Calculated properties

According to HSE06 hybrid DFT, AgMn2PaO6 (R3) has a largest sphere-integrated Mn moment magnitude of 4.08 Bohr magnetons. According to r2SCAN meta-GGA, a titanium substitutional on indium in a sheet of InSbSe3 (1 out of 4) (remark: doubtful) has a VBM depth below vacuum of 5.13 eV. At the HSE06 hybrid DFT level, NaCoF3 (Cmcm) shows a calculated band gap Eg of 5.00 eV. According to r2SCAN meta-GGA, Ti8IrSn2 (Immm) has a largest spin magnetic moment in an atom-centered sphere of 0.84 Bohr magnetons. At the HSE06 hybrid DFT level, interstitial Cu in CaF2 (Fm-3m) shows a ZPL energy for electron capture by the +2 charge state of 6.23 eV, a relaxation energy E_rel (electron capture, initial charge +2) of 2.33 eV, an average vibrational quantum for electron capture by a centre of charge +2 of 49 meV, a lower-bound Huang-Rhys factor for capture of an electron by the defect with charge +2 of 47.5, a classical barrier for nonradiative electron capture in the +2 charge state of 1.64 eV and a peak emission energy Eem for electron capture at charge +2 (if radiative) of 3.90 eV. At the r²SCAN+rVV10 level, KScPuCl6 (P-31c) shows a valence-band effective DOS at 300 K of 2e+21 cm⁻³ and a spacing between the uppermost valence band and the next one of like spin of 0.00 eV. At the GGA-PBEsol level, Pt4In (Imma) shows a cell volume per atom of 16.0 Å³/atom. According to HISS, CdGeP2 chalcopyrite has a calculated band gap Eg of 2.25 eV. Measurements on it find a band gap of 1.8 eV. According to r²SCAN shifted to the HSE06 gap, CsPrSiO4 (P21/m) has a n(0) of 1.71, an ε∞ of 2.94, a real part of the complex refractive index at 589 nm of 1.73, a Δn (long-wavelength limit) of 0.037, a birefringence at 589 nm of 0.038 and an Abbe number of 52. At the r2SCAN meta-GGA level, a complex of an oxygen antisite on the nitrogen site and an oxygen antisite on the nitrogen site in Si2N2O (Cmc21) shows a lowest energy found relative to the nearest-neighbour configuration for defects 3.88 Å apart in charge state +2 of -0.40 eV. According to r²SCAN+U, SrLaMo2O8 (I-4) has a formation energy of -2.75 eV/atom. According to r2SCAN meta-GGA, Sc2MgInC (P4/mmm) has a lightness (L*) of 70, a CIE a* of 4, a colour coordinate b* of -2 and a CIELAB chroma C* of 5. According to r²SCAN+rVV10, ZrCl3 (C2/m) has a stiffness coefficient c11 of 53.9 GPa, a stiffness coefficient c12 of 26.2 GPa, a stiffness coefficient c13 of 2.0 GPa, a stiffness coefficient c22 of 66.9 GPa, a stiffness coefficient c23 of 6.5 GPa and a stiffness coefficient c33 of 25.2 GPa. At the r2SCAN meta-GGA level, PdAu2Ga6 (Immm) shows a spectral reflectance R(λ) at 450 nm of 68 %, a spectral reflectance R(λ) at 550 nm of 55 %, a spectral reflectance R(λ) at 633 nm of 62 % and a spectral reflectance R(λ) at 650 nm of 65 %. According to r²SCAN+rVV10, Pm-3n Mo3Si(111) on R-3m Ge4As2Te7(0001) has a minimum interfacial distance of 2.58 Å and an interface dipole (ID) of -0.49 eV. At the r2SCAN meta-GGA level, CaAlSi (I41md) shows a small-sphere absorption in water over the 400–700 nm range of 13 μm²/μm³ and a small-sphere absorption in water over the 700–1350 nm range of 8.2 μm²/μm³.